First-principles data

DFT (r2SCAN) gives Y2AgIn3 [No. 69] a calculated band gap of 0.00 eV.
DFT (r2SCAN) predicts that the (10-11) surface of Sr6Ga5N [R-3c] (ending in Ga over Ga, Sr, SrGa (out of Sr2Ga) and Sr and, on the other side, ending in Sr (out of Sr2Ga) over Sr and N) has a mean surface energy of 0.78 J/m² and a mean tensile surface stress averaged over directions of 0.4 N/m.
DFT (r2SCAN) gives Ca2MgIn3 [No. 69] a states at the Fermi level of 0.40 per eV per atom.
r2SCAN+U gives VB2O4 [No. 15] a bulk modulus of 203 GPa.
DFT (r2SCAN) gives rocksalt HoAs(100) a work function of 4.05 eV.
DFT (r2SCAN) gives YMgIr [No. 62] an elastic constant (C11) of 156 GPa, an elastic constant (C12) of 80.8 GPa, an elastic constant (C13) of 62.2 GPa, an elastic constant (C22) of 138 GPa, an elastic constant (C23) of 83.6 GPa and an elastic constant (C33) of 152 GPa.
hybrid DFT (HSE06) gives InCuSb [No. 216] (lattice parameters set to AgCuSb values) (remark: doubtful) a density of states within about 0.2 eV of the Fermi level of 0.370 states/eV per atom and a mean Fermi velocity of 10.33 10⁵ m/s.
DFT (r2SCAN) gives DyHfN2I [P3m1] an electronic permittivity by r2SCAN of 6.31.
DFT (r2SCAN) predicts that chalcopyrite AgGaSe2(110) has a surface ionization energy of 5.93 eV.
r2SCAN+U gives TlCeCu2Cl8 [No. 65] an electrons per atom (filled shells, Tl 6s) of 2.0, a band centre from the valence band top (filled shells, Tl 6s) of -3.60 eV, an electrons per atom (filled shells, Tl 6p) of 0.7, an electrons per atom (filled shells, Ce 5d) of 1.9, an electrons per atom (filled shells, Ce 4f) of 0.9 and a band centre from the valence band top (filled shells, Ce 4f) of -1.30 eV.
hybrid DFT (HSE06) predicts that H_i in Zr3SiO8 [No. 121] has a transition level above valence band (+1/-1) of 4.20 eV and a transition level below conduction band (+1/-1) of 1.46 eV.
hybrid DFT (HSE06) gives SrZnC2O6 [No. 148] a volume of 11.7 Å³/atom.
r2SCAN+rVV10 gives C16H6O10V2 [I4122] a volume of 19.6 Å³/atom.
DFT (r2SCAN) predicts that orthorhombic BiNbO4 (at a temperature of 600 K) has a frequency below which heat is carried (50%) of 71 cm-1 and a frequency below which heat is carried (90%) of 470 cm-1.
DFT (r2SCAN) predicts that K2ReF6 [P42/mnm] has an energy above hull of 31 meV/atom, a cohesive energy of 4.36 eV/atom, a density of 3.71 g/cm³ and a formation energy with spin-orbit coupling of -2.736 eV/atom.
MACE-MPA-0 (machine-learned potential) predicts that Ca3Ag2Ge4 [No. 12] (remark: without LO-TO splitting) has a top optical phonon of 210 cm-1.
DFT (r2SCAN) gives Mg3In4Sn4 [No. 12] an elastic constant (C46) of 1.0 GPa.
r2SCAN with HSE06 band edges gives Pm_Sc in Sc2Se2S [No. 12] (2d position, fractional coordinates 0, 0.5, 0.5, optimal growth conditions for forming this defect) a formation energy with Fermi level in mid gap of 0.33 eV.
r2SCAN+U predicts that La5FeRe3O16 [P-1] has an electron mass (at 10° from the normal to the bc plane) of 4.7 m_e, an electron mass (at 18° from b) of 9.2 m_e and an electron mass (at 16° from the normal to the ab plane) of 15 m_e.
DFT (r2SCAN) predicts that LaCu2Zn [Pnma] has an interband ε2 (3 eV) of 10 and an interband ε2 (5 eV) of 6.5.
r2SCAN with HSE06 band edges predicts that Mg on Al's site in AlVO4 [I-4] (in the growth that favours it most) (remark: further charges may be stable) has a formation energy with Fermi level in mid gap of 1.46 eV.
DFT (r2SCAN) gives NiPt3B [No. 12] a net moment of 0.00 μB/atom.
r2SCAN+U predicts that Ba3NiTa2O9 [No. 164] has a rms displacement along one axis at 298 K (Ba) of 0.075 Å, a rms displacement along one axis at 298 K (Ni) of 0.066 Å, a rms displacement along one axis at 298 K (Ta) of 0.053 Å and a rms displacement along one axis at 298 K (O) of 0.081 Å.
DFT (PBEsol) gives HfNb2Pd15Si3 [No. 65] (+0.8% [010] uniaxial strain) a volume of 15.1 Å³/atom.
MACE-MPA-0 (machine-learned potential) predicts that Heusler TiRu2Al has a volume of 14.3 Å³/atom.
r2SCAN+rVV10 predicts that an atomically thin sheet of Ti2ZrMoSe8 [No. 12] (2L) has a density of states within about 0.2 eV of the Fermi level of 0.272 states/eV per atom, a spin polarisation near the Fermi level of 72.32 % and a largest spin moment on one atom of 1.597 μB.
r2SCAN+rVV10 gives 1T-Ta2CS2 a bulk modulus of 78 GPa.
HSE06+D3 gives C4H8N2O4 [No. 12] (pressurized to 4 GPa) a lattice constant a of 8.146 Å, a lattice constant b of 10.26 Å, a density of 1.684 g/cm³, a mean distance to the nearest neighbour of 1.121 Å, a shortest distance from N to its first shell of neighbours of 1.027 Å and a longest distance from N to its first shell of neighbours of 1.030 Å. In experiments on C4H8N2O4 (C2/m), a = 8.205, b = 10.506, c = 4.146 Å (X-ray diffraction, on the paper's own axes).
DFT (r2SCAN) predicts that LaNi2Cu2 [I4/mmm] has a mean Bader basin volume (La) of 20.3 Å³, a mean Bader basin volume (Ni) of 15.0 Å³ and a mean Bader basin volume (Cu) of 14.5 Å³.
r2SCAN+rVV10 predicts that (C12H10O4N2)Cl2 [C2] has a quadrupole coupling size (Cl) of 7.66 MHz and a highest NQR line (Cl) of 3.93 MHz.
PET-MAD-S 1.6 (machine-learned potential) predicts that V3Cu(010) [No. 65] (film thickness 7.8 Å) has a surface energy of 2.46 J/m2.
HSEsol predicts that Mg2Pt2SnO6(OH)4 [R-3] has a volume of 13.8 Å³/atom.